{"compound": "Ti3ZrN4", "space_group": "#221", "method": "r2SCAN meta-GGA", "mean coefficient of linear thermal expansion at 100 K [10⁻⁶/K]": 4.0, "mean coefficient of linear thermal expansion at 200 K [10⁻⁶/K]": 7.2, "mean coefficient of linear thermal expansion at 300 K [10⁻⁶/K]": 8.8, "mean coefficient of linear thermal expansion at 400 K [10⁻⁶/K]": 9.6, "mean coefficient of linear thermal expansion at 500 K [10⁻⁶/K]": 10.0, "mean coefficient of linear thermal expansion at 700 K [10⁻⁶/K]": 10.5}
{"compound": "beta-ZnP2", "method": "r2SCAN meta-GGA", "mean coefficient of linear thermal expansion at 100 K [10⁻⁶/K]": 2.6, "mean coefficient of linear thermal expansion at 200 K [10⁻⁶/K]": 5.7, "mean coefficient of linear thermal expansion at 300 K [10⁻⁶/K]": 7.0, "mean coefficient of linear thermal expansion at 400 K [10⁻⁶/K]": 7.6, "mean coefficient of linear thermal expansion at 500 K [10⁻⁶/K]": 7.9, "mean coefficient of linear thermal expansion at 700 K [10⁻⁶/K]": 8.1}
{"compound": "scheelite-type BaWO4", "space_group": "I41/a", "experiment": "linear thermal expansion coefficient = 10.95 10⁻⁶/K (single crystal, in the basal plane, 303.15 to 1423.15 K, dilatometry)", "method": "r2SCAN meta-GGA", "mean coefficient of linear thermal expansion at 100 K [10⁻⁶/K]": 8.3, "mean coefficient of linear thermal expansion at 200 K [10⁻⁶/K]": 10.7, "mean coefficient of linear thermal expansion at 300 K [10⁻⁶/K]": 11.6, "mean coefficient of linear thermal expansion at 400 K [10⁻⁶/K]": 12.0, "mean coefficient of linear thermal expansion at 500 K [10⁻⁶/K]": 12.3, "mean coefficient of linear thermal expansion at 700 K [10⁻⁶/K]": 12.5}